Values from experiment

MnSi (P213, Z = 4, diffraction) | measured | cell volume V 94.69 Å³
CdI2 (C6, P-3m1, 3 atoms per cell) | measured | cell volume V 107.1 Å³
Li2S (Fm-3m, Z = 4) | measured | cell volume V 186.7 Å³
NdNiO2 (P4/mmm, Z = 1, diffraction) | measured | cell volume V 50.44 Å³
Si3N4 (β, P63/m, 14 atoms per cell) | measured | cell volume V 145.9 Å³
IrSb (P63/mmc, 4 atoms per cell) | measured | cell volume V 75.66 Å³
HgBa2Ca2Cu3O8 (P4/mmm, 16 atoms per cell, oxygen content 8+δ) | measured | cell volume V 234.9 Å³
PrB6 (cubic, Pm-3m, Z = 1, X-ray diffraction) | measured | cell volume V 70.44 Å³
Cu2C3N3H5I2 (P-1, 30 atoms per cell, 293 K, diffraction) | measured | cell volume V 453.3 Å³
YNi4Cd (F-43m, 24 atoms per cell, single crystal, 295 K, powder XRD with Si standard) | measured | cell volume V 347.6 Å³
Li4H10C8O13 (C2221, Z = 4, 120 K, diffraction) | measured | cell volume V 1293 Å³
C10H10ClNO (P21, Z = 2, 150 K, diffraction) | measured | cell volume V 461.7 Å³
Cs2LiYCl6 (Fm-3m, 40 atoms per cell, diffraction) | measured | cell volume V 1153 Å³
LaAl2 (Cu2Mg type, Fd-3m, 24 atoms per cell) | measured | cell volume V 541.9 Å³
CuAl2 (θ, I4/mcm, 12 atoms per cell) | measured | cell volume V 178.8 Å³
NdTlS2 (R-3m, hexagonal axes, 12 atoms per cell, diffraction) | measured | cell volume V 328.1 Å³